Calculated properties

B1 AgCl, started as P21/m
functional: DFT (PBEsol)
Poisson's ratio (Hill): 0.435
longitudinal wave velocity of the polycrystalline aggregate: 3.387 km/s
transverse acoustic velocity vT in polycrystalline form: 1.151 km/s
θD^el: 143.1 K
measured: Poisson's ratio = 0.413 (rock salt, 300 K, Hill average of single-crystal constants, ultrasonic pulse), longitudinal speed of sound = 3.114 km/s (rock salt, 295 K, Hill average of single-crystal elastic constants, ultrasonic pulse), transverse speed of sound = 1.206 km/s (rock salt, 300 K, Hill average of single-crystal constants, ultrasonic pulse), Debye temperature = 183 K (298 K, calorimetric, room temperature fit)

cubic SrCl2
functional: PET-OMAD-S (machine-learned potential)
Poisson's ratio (Hill): 0.325
longitudinal wave velocity of the polycrystalline aggregate: 4.183 km/s
transverse acoustic velocity vT in polycrystalline form: 2.131 km/s
θD^el: 235.6 K
measured: Poisson's ratio = 0.292, longitudinal speed of sound = 4.152 km/s (fluorite, 300 K, isotropic Hill average from single-crystal constants, pulse ultrasonic elastic constants), transverse speed of sound = 2.173 km/s (fluorite, 298 K, isotropic Hill average from single-crystal constants, Brillouin scattering elastic constants), Debye temperature = 224 K (fluorite, calorimetric, from low-temperature specific heat)

Si3NbN4 (Pm-3m)
functional: DFT (r2SCAN)
Poisson's ratio (Hill): 0.335
longitudinal wave velocity of the polycrystalline aggregate: 7.861 km/s
transverse acoustic velocity vT in polycrystalline form: 3.918 km/s
θD^el: 607.0 K

YP (Fm-3m)
functional: DFT (PBEsol)
Poisson's ratio (Hill): 0.225
longitudinal wave velocity of the polycrystalline aggregate: 6.198 km/s
transverse acoustic velocity vT in polycrystalline form: 3.693 km/s
θD^el: 434.4 K

antifluorite Rb2Se
functional: DFT (PBEsol)
Poisson's ratio (Hill): 0.302
longitudinal wave velocity of the polycrystalline aggregate: 2.740 km/s
transverse acoustic velocity vT in polycrystalline form: 1.458 km/s
θD^el: 139.7 K

NaCl
functional: DFT (PBEsol)
Poisson's ratio (Hill): 0.254
longitudinal wave velocity of the polycrystalline aggregate: 4.627 km/s
transverse acoustic velocity vT in polycrystalline form: 2.656 km/s
θD^el: 314.0 K
measured: Poisson's ratio = 0.255 (isotropic average of measured elastic constants), longitudinal speed of sound = 4.536 km/s (295 K, Voigt-Reuss-Hill average of measured elastic constants), transverse speed of sound = 2.605 km/s (rock salt, 295 K, Hill average of measured single-crystal constants, ultrasonic pulse), Debye temperature = 280 K (calorimetric, fit at T near theta/2)

antiperovskite K3AuO
functional: DFT (PBEsol)
Poisson's ratio (Hill): 0.250
longitudinal wave velocity of the polycrystalline aggregate: 3.123 km/s
transverse acoustic velocity vT in polycrystalline form: 1.802 km/s
θD^el: 196.1 K

Cu (Fm-3m)
functional: DFT (PBE)
Poisson's ratio (Hill): 0.339
longitudinal wave velocity of the polycrystalline aggregate: 4.840 km/s
transverse acoustic velocity vT in polycrystalline form: 2.389 km/s
θD^el: 348.0 K
measured: Poisson's ratio = 0.343 (rolled), longitudinal speed of sound = 5.01 km/s (298 K, rolled), transverse speed of sound = 2.298 km/s (298 K), Debye temperature = 315 K (fcc, 298 K)

rock salt NaF (Fm-3m)
functional: DFT-LDA
Poisson's ratio (Hill): 0.249
longitudinal wave velocity of the polycrystalline aggregate: 6.069 km/s
transverse acoustic velocity vT in polycrystalline form: 3.508 km/s
θD^el: 512.7 K
measured: Poisson's ratio = 0.236 (NaCl structure, polycrystal, 298 K, Voigt-Reuss-Hill average of single-crystal constants, from single-crystal elastic constants), longitudinal speed of sound = 5.666 km/s (isotropic speed), transverse speed of sound = 3.34 km/s (rock salt, polycrystal), Debye temperature = 492 K (NaCl structure, from elastic constants, near 0 K)

L12-ordered CuAu3, on the lattice of LiAu3
functional: DFT-LDA
Poisson's ratio (Hill): 0.406
longitudinal wave velocity of the polycrystalline aggregate: 3.654 km/s
transverse acoustic velocity vT in polycrystalline form: 1.457 km/s
θD^el: 196.5 K

wurtzite BN, +1.6% biaxial strain in the (11-20) plane
functional: DFT (PBEsol)
Poisson's ratio (Hill): 0.106
longitudinal wave velocity of the polycrystalline aggregate: 15.69 km/s
transverse acoustic velocity vT in polycrystalline form: 10.42 km/s
θD^el: 1861 K
measured: BN (cubic, F-43m): Poisson's ratio = 0.121 (298 K, isotropic aggregate average from single-crystal elastic constants); unstrained BN (w-BN (wurtzite), P63mc): Debye temperature = 1460 K; unstrained BN (wurtzite, P63mc): longitudinal speed of sound = 16000 m/s (orientational average, inelastic X-ray scattering), transverse speed of sound = 11450 m/s (orientational average, inelastic X-ray scattering)

ZnTe, at 1 GPa
functional: DFT (PBEsol)
Poisson's ratio (Hill): 0.312
longitudinal wave velocity of the polycrystalline aggregate: 3.901 km/s
transverse acoustic velocity vT in polycrystalline form: 2.037 km/s
θD^el: 225.1 K
measured: ZnTe (F-43m) at ambient pressure: Poisson's ratio = 0.3 (isotropic average of measured elastic constants), longitudinal speed of sound = 3.8 km/s (298 K); ZnTe (zinc blende, F-43m) at ambient pressure: Debye temperature = 215 K (effective value from Lamb-Mössbauer factor, 67Zn Mössbauer recoil-free fraction)

TaCu2Ga (Fm-3m)
functional: DFT-LDA
Poisson's ratio (Hill): 0.425

CsCl-type MgAu
functional: PET-OMAD-S (machine-learned potential)
Poisson's ratio (Hill): 0.335
longitudinal wave velocity of the polycrystalline aggregate: 3.464 km/s
transverse acoustic velocity vT in polycrystalline form: 1.726 km/s
θD^el: 223.2 K

rock-salt PbSe (Fm-3m)
functional: PET-OMAD-S (machine-learned potential)
Poisson's ratio (Hill): 0.303
longitudinal wave velocity of the polycrystalline aggregate: 3.028 km/s
transverse acoustic velocity vT in polycrystalline form: 1.609 km/s
θD^el: 175.4 K
measured: Poisson's ratio = 0.27 (polycrystal, PECS sintered), longitudinal speed of sound = 3220 m/s (NaCl type), transverse speed of sound = 1750 m/s (300 K, ultrasonic pulse-echo), Debye temperature = 153 K (rock salt, ceramic, calorimetric, low-temperature heat capacity)

NaCl-type LiH, at 5 GPa
functional: DFT-LDA
Poisson's ratio (Hill): 0.111
longitudinal wave velocity of the polycrystalline aggregate: 11.80 km/s
transverse acoustic velocity vT in polycrystalline form: 7.807 km/s
θD^el: 1346 K
measured: LiH (Fm-3m) at ambient pressure: Poisson's ratio = 0.106 (isotropic average of measured elastic constants), longitudinal speed of sound = 10.05 km/s (polycrystal, 298 K, 7Li isotope, ultrasound), transverse speed of sound = 7.18 km/s (polycrystal, 298 K, 6Li isotope, ultrasound), Debye temperature = 1083 K (300 K, from elastic constants, from ultrasonic elastic constants)